{"compound": "HgAg2SiTe3Se", "space_group": "Cm", "system": "p-type transport", "method": "r2SCAN + spin-orbit coupling", "remark": "The undoped crystal's own electrons and holes change the coefficient by 10 μV/K or more up to 10¹⁸ per cm³ at 600 K and up to 10¹⁹ at 900 K, and the second set's often at heavier doping and lower temperature too. Those values, of which some even have their sign reversed, hang on the gap, and on giving electrons and holes the same relaxation time. r2SCAN usually makes a gap too narrow. HSE06 gives these bands a gap of 0.83 eV", "thermopower S with 1e+18 carriers/cm³ at 600 K [uV/K]": 378, "thermopower S with 1e+19 carriers/cm³ at 600 K [uV/K]": 320, "thermopower S with 1e+20 carriers/cm³ at 600 K [uV/K]": 173, "thermopower S with 1e+21 carriers/cm³ at 600 K [uV/K]": 83}
{"compound": "Ag2HgI4", "space_group": "I-42m", "method": "DFT-PBEsol", "computed minimum direct band gap [eV]": 1.038, "lab value": "Ag2HgI4 (I-4): band gap = 2.45 eV (nanostructure, diffuse reflectance)"}
{"compound": "AlTl4AgSe8", "space_group": "P-42m", "method": "optPBE-vdW", "mean atomic volume [A^3/atom]": 31}
{"compound": "Cs2N3Br", "space_group": "P4/mbm", "method": "r2SCAN+rVV10", "mean Bader charge on cesium atoms [e]": 0.85, "mean Bader charge on nitrogen atoms [e]": -0.29, "mean Bader charge on bromine atoms [e]": -0.83}
{"compound": "Li5Cu(PO4)(P2O7)", "space_group": "P-1", "method": "r2SCAN+U", "closest P–O contact distance [Å]": 1.51, "closest Li–O contact distance [Å]": 1.88, "closest Cu–O contact distance [Å]": 1.91}
{"compound": "K3Na3ScBr8", "space_group": "R-3m", "method": "r2SCAN+rVV10 shifted to the HSE06 gap", "computed offset of the absorption onset above the band gap [eV]": 0.10, "photon energy at which the direct absorption coefficient reaches 10 μm⁻¹ [eV]": 6.19, "direct-transition absorption coefficient α(589 nm) [per μm]": 0.14, "theoretical maximum power conversion efficiency of a 0.5 μm thick solar cell from direct absorption [%]": 7.1}
{"compound": "PdPtCuAg", "space_group": "R3m", "method": "DFT-r2SCAN", "N_4d(EF) of Pd in states/(eV·Pd atom)": 0.63, "N_5d(EF) of Pt in states/(eV·Pt atom)": 0.49, "N_3d(EF) of Cu in states/(eV·Cu atom)": 0.13, "N_4d(EF) of Ag in states/(eV·Ag atom)": 0.033}
{"compound": "YAuAgMg", "space_group": "F-43m", "method": "r2SCAN-L", "E_f [eV/atom]": -0.5}